DFT results

At the r2SCAN meta-GGA level, monoclinic FeU2Se5 in C2/c shows a Fe spin moment magnitude (with SOC) of 3.42 Bohr magnetons and a U spin moment magnitude (with SOC) of 1.94 Bohr magnetons. According to r2SCAN meta-GGA, recoil-free γ-ray resonance absorption by tin-119 in monoclinic BaPt2SnSb in P21/m has a Sn Mössbauer isomer shift with respect to CaSnO3 or SnO2 of 1.77 mm/s, a Sn quadrupole splitting of -0.51 mm/s, an electric field gradient V_zz at Sn of 5.45 ×10²¹ V/m² and a η_Q(Sn) of 0.87. According to r2SCAN meta-GGA, rhombohedral MgCu4Si2 in R-3m has a formation energy per atom of -0.05 eV per atom. According to r2SCAN meta-GGA, a (10-10)-oriented delta-Ni2Al3 surface (spin-paired calculation) has a surface formation energy of 1.98 J/m^2. According to r2SCAN+rVV10, cubic Ba6Bi2NS in Fm-3m has a Ba–N nearest-neighbor distance of 2.70 Å, a Ba–S nearest-neighbor distance of 3.01 Å and a Ba–Bi nearest-neighbor distance of 4.04 Å. Measurements on FeS2 (Pa-3) find a shear modulus of 132.5 GPa (pyrite, isotropic polycrystalline average), a Young's modulus of 299.9 GPa (pyrite), a Poisson's ratio of 0.137 (pyrite), a C11 of 361 GPa (pyrite, single crystal, 298 K) and a C12 of 31 GPa (single crystal, 300 K). According to r2SCAN+D4, pyrite iron disulfide in Pa-3 has a rigidity modulus μ of the isotropic aggregate of 149 GPa, a polycrystalline elastic modulus E of 342 GPa, a Poisson's ratio of a randomly oriented polycrystal of 0.146, an elastic stiffness c11 of 421 GPa, an elastic stiffness c12 of 31.0 GPa and an elastic stiffness c13 of 31.0 GPa. According to r2SCAN+U+rVV10, monoclinic trivanadium heptoxide in P21/m (remark: the magnetic order is undecided) has a largest atomic magnetic moment of 0.49 Bohr magnetons, a magnetic polarization J of 0.09 T, a spin polarization ratio at the Fermi energy (absolute value) of 100 % and a ferromagnetic stabilization energy relative to the lowest competing magnetic order of 0.0 meV per magnetic atom. At the r2SCAN+U level, SrMn2F6 in P-31m shows a bulk modulus B_0 of 66 GPa.